DFT results

At the r²SCAN level, orthorhombic La2Pt5Zn5 (Pmmm) shows a cell volume per atom of 18.2 Å³ per atom. According to HSE06+D3, cubic boron monoarsenide has a cell volume per atom of 13.2 Å³ per atom. In experiments on BAs (F-43m), the volume is 13.63 Å³/atom (diffraction). At the SevenNet-l3i5+D3(BJ) (machine-learned potential) level, tetragonal Sr4Zr3O10 (I4/mmm) (uniaxial [100] strain of +1%) shows a cell volume per atom of 15.1 Å³ per atom. At the r²SCAN level, monoclinic Zn2ZrGeN4 (Pc) shows a cell volume per atom of 11.8 Å³ per atom. According to r²SCAN, trigonal CoPt2Si6 (P-3m1) has a cell volume per atom of 14.7 Å³ per atom. At the r²SCAN level, a random alloy of Ir0.25Pd0.75Ge (Pnma) shows a cell volume per atom of 15.9 Å³ per atom. According to r²SCAN, HfZr3Ag2 (P4mm) has a cell volume per atom of 21.1 Å³ per atom. At the MACE-MPA-0 (machine-learned potential) level, In3Al2BSb6 (P3m1) shows a cell volume per atom of 31.0 Å³ per atom. At the r2SCAN+rVV10 level, cubic ordered Ga0.75Al0.25Sb (P-43m) shows a cell volume per atom of 28.6 Å³ per atom. At the rev-vdW-DF2 level, Zr3PtS6Se2 (P3m1) shows a cell volume per atom of 22.6 Å³ per atom. According to PET-MAD-S 1.6 (machine-learned potential), In4As3P (Cm) has a cell volume per atom of 27.7 Å³ per atom. At the r²SCAN level, cubic ScAg2Zn (F-43m) shows a cell volume per atom of 17.4 Å³ per atom. At the r²SCAN level, NaIn3S5 (Pbam) shows a cell volume per atom of 21.5 Å³ per atom. According to SevenNet-l3i5 (machine-learned potential), Ni3Li (I4/mmm) has a cell volume per atom of 10.8 Å³ per atom. At the r²SCAN level, Ce6Ru2Pb (C2/m) shows a cell volume per atom of 26.0 Å³ per atom. At the r2SCAN+rVV10 level, HfTi2O6 (P321) (no spin) shows a cell volume per atom of 10.8 Å³ per atom. According to r2SCAN+D4, trigonal Ho3N2 (P-3m1) has a cell volume per atom of 17.7 Å³ per atom. At the r²SCAN level, Nd2Cu3Zn3Ge3 (P-62m) shows a cell volume per atom of 17.9 Å³ per atom. According to CHGNet 0.3.0 (machine-learned potential), tetragonal GdSn3 (P4/mmm) has a cell volume per atom of 26.3 Å³ per atom. Experiment gives GdSn3 (Pm-3m) a volume of 25.46 Å³/atom (diffraction). According to r²SCAN, orthorhombic Y5PtGa2 (Pbam) has a cell volume per atom of 25.7 Å³ per atom. According to PBEsol, orthorhombic Au5Co (Cmmm) (collinear AFM, moments changing sign from one (110) plane to the next) has a cell volume per atom of 16.1 Å³ per atom. At the r2SCAN+U level, trigonal Cs3Li2CeBr8 (P-3m1) shows a cell volume per atom of 39.1 Å³ per atom. At the r²SCAN level, orthorhombic SrLa3Ga2 (Pmc2_1) shows a cell volume per atom of 32.1 Å³ per atom. According to r²SCAN, Sc5Al (Cmmm) has a cell volume per atom of 23.0 Å³ per atom.